* ZnRuLa2 [P21/m], Zn 2p3/2 XPS peak: HSE06 BE relative to EF 1018.42 eV
* Zn2CdMgSe4 [I-4]: HSE06 net magnetic moment μ 0.00 μB/atom
* Sn3InPt4Hf4 [P-43m]: r²SCAN crystal density 12.76 g/cm3, ΔE vs. competing phases 12 meV atom⁻¹, cohesive energy 6.06 eV/atom, D(EF) 0.52 per eV per atom
* FeAsP [P21/c]: r²SCAN ΔE_hull 33 meV atom⁻¹, cohesive energy 3.91 eV/atom, crystal density 6.51 g/cm3
* Al2Cu2SeS3 [C2]: r²SCAN B/G 2.30, longitudinal wave velocity 5.85 km/s, shear wave velocity 3.07 km/s, average acoustic velocity 3.43 km/s, Debye temp. 382 K, minimum lattice thermal conductivity 0.93 W/m-K
* CrHg3Se2F6 [P-3m1]: r2SCAN+U+rVV10 heat of formation -1.64 eV/atom
* KCs2Sb2Cl9 [P-3m1]: HSE06 calculated band gap Eg 2.91 eV
* CuPd6Mn2 [P42/mnm]: r²SCAN d ln M/d ln V 0.27, K 160 GPa
* In2Fe4NaSbO12 [Pmma]: r2SCAN+U E(lowest collinear) − E(spin spiral) 8.4 meV per magnetic atom, magnitude of the spin-spiral wave vector q 226 ° per nm, pitch length of the magnetic spiral 16 Å, angle away from parallel or antiparallel alignment for the spiral's nearest rotating spins 77 degrees
* SnSr2S3 [C2/c]: r2SCAN+rVV10 ΔE_hull 43 meV atom⁻¹, cohesive energy 4.56 eV/atom, crystal density 4.06 g/cm3, energy of formation including the spin-orbit interaction -1.791 eV/atom
* NbTaCaO6 [P-31c]: r²SCAN Bader partial charge averaged over Ca sites 1.68 e, Bader partial charge averaged over Ta sites 3.00 e, Bader partial charge averaged over Nb sites 2.87 e, Bader partial charge averaged over O sites -1.26 e
* Fe2CuCl8 [C2/m]: r2SCAN+U+rVV10 heat of formation -0.88 eV/atom
* OsLi4H6 [R-3c]: r2SCAN shifted to the HSE06 gap with spin–orbit coupling n(E ⊥ c) at 589 nm 2.03, refractive index at 589 nm for light polarized along c 2.05
* IrPdSrO6 [P-31c], at 600 kelvin: r²SCAN intragranular κ_lat along the a axis (grain size 100 nm) 3.2 W/m-K, intragrain lattice thermal conductivity along b for a grain size of 100 nm 3.2 W/m-K, grain-interior phonon thermal conductivity parallel to c at 100 nm grain size 1.4 W/m-K
* ZnY2BaO5 [Pnma], at 300 kelvin: r²SCAN cubic-to-harmonic force ratio in percent at classical thermal displacements 15, percentage contribution of four-phonon processes to the scattering of heat-carrying phonons 9, coherences' conductivity κC as a percentage of total lattice thermal conductivity 20
* Rh2YB2C [I4/mmm]: r²SCAN plasma frequency 4.63 eV, root-mean-square Fermi velocity 5.41 ×10⁵ m/s, electrical resistivity times electron MFP 13.6 ×10⁻¹⁶ Ω m², minimum plasma energy ħω_p 4.34 eV, maximum plasma frequency 4.77 eV, best-axis ρλ 13.0 ×10⁻¹⁶ Ω m²
* Mg2BN2I [C2/c]: HSE06 lowest zone-centre optic mode frequency (negative when imaginary) 60.52 cm^-1
* LiBaLaTeO6 [F-43m]: r²SCAN average QTAIM atomic volume of Li 2.9 Å3, average QTAIM atomic volume of Ba 20.3 Å3, average QTAIM atomic volume of La 19.1 Å3, average QTAIM atomic volume of Te 8.0 Å3, average QTAIM atomic volume of O 13.0 Å3
* V2NbO6 (101) surface [Pmn21]: r²SCAN surface energy 1.08 J/m^2
* Cu2Al2TeSe3 [C2], interstitial H: r2SCAN with HSE06 band edges N_unpaired (q = +1) 0.00, N_unpaired (q = 0) 1, N_unpaired (q = -1) 0.00
* BrF (bromine monofluoride) [P212121]: HSE06 calculated lowest direct bandgap 3.43 eV, calculated band gap with SOC 3.38 eV
* K2TcF6 (potassium hexafluorotechnetate(IV)) [P-3m1]: r²SCAN Weiss temperature θW -7.5 K
* EuBa [P4/nmm]: r²SCAN electric field gradient (EFG) Vzz at barium nuclei -4.02 ×10²¹ V/m², η of the EFG at Ba 0.00, unsigned quadrupole coupling constant (QCC) of Ba 22.9 MHz, Ba NQR frequency ν_NQR (highest line) 11.5 MHz, electric field gradient (EFG) Vzz at europium nuclei 4.50 ×10²¹ V/m², η of the EFG at Eu 0.00
* Ga4In3P6As [R3m]: HLE16 electron effective mass m* 0.11 m₀
* Na3PaF8 [Pm-3m]: r²SCAN cell volume per atom 13.3 A^3/atom [measured: Na3PaF8 (I4/mmm): volume = 13.79 Å³/atom (diffraction)]
* TaNbSe4 [P-6m2]: r2SCAN+rVV10 occupation n_5d per Ta atom 3.9, occupation n_4d per Nb atom 4.1, band center ε_4d − E_VBM of occupied Nb states -2.76 eV, occupation n_4p per Se atom 4.3, band center ε_4p − E_VBM of occupied Se states -2.96 eV
* GaBiCa2O6 [P21/c], substitutional Cr on the Bi site, at the chemical potentials of the host's decomposition phases: r2SCAN with HSE06 band edges ΔEf(q = +2) with the Fermi energy at the VBM -0.94 eV, ΔEf(q = +1) with the Fermi energy at the VBM 0.22 eV, ΔEf(q = 0) with the Fermi energy at the VBM 2.03 eV, ΔEf(q = -1) with the Fermi energy at the VBM 4.29 eV, ΔEf(q = -2) with the Fermi energy at the VBM 7.18 eV
* ZnTa [Cmme]: r²SCAN electric field gradient (EFG) Vzz at tantalum nuclei 6.19 ×10²¹ V/m², η of the EFG at Ta 0.63, unsigned quadrupole coupling constant (QCC) of Ta 475 MHz, Ta NQR frequency ν_NQR (highest line) 97.5 MHz, electric field gradient (EFG) Vzz at zinc nuclei -3.13 ×10²¹ V/m², η of the EFG at Zn 0.26
* spinel ZnY2Se4: r2SCAN+rVV10 and r2SCAN wavenumber of the most intense infrared band 155 cm^-1, band strength A of the most intense IR absorption 909 km/mol, summed IR intensity ΣI_IR 2219 km/mol, maximum polar-mode LO frequency ωLO 252 cm^-1
* Ir2NbTaLa [I-4m2]: r²SCAN unscreened Drude plasma energy 4.49 eV, lowest unscreened intraband plasma energy over electric-field directions 3.47 eV, ħω of the lowest plasmon 13.51 eV, percentage of solar radiation absorbed by an opaque slab 47 %, visible light transmittance of a 10 nm film 21 %, width of the photon-energy range with hyperbolic dispersion 0.00 eV
* Nb3S5 [P1], hole-type charge carriers: HSE06 with spin–orbit coupling (PF/τ)_max (300 K) 4.4 ×10¹⁰ W/(m K² s), (PF/τ)_max (600 K) 9.2 ×10¹⁰ W/(m K² s), (PF/τ)_max (900 K) 16 ×10¹⁰ W/(m K² s)
* AlGaO3 [Pna21], vacancy on the O sublattice, 4a (0.15, 0.83, 0.82): r2SCAN with HSE06 band edges (remark: further charges may be stable) (2+/+) charge transition level above the VBM 4.07 eV, (2+/+) charge transition level below the CBM 1.21 eV, (+/0) charge transition level above the VBM 4.19 eV, (+/0) charge transition level below the CBM 1.09 eV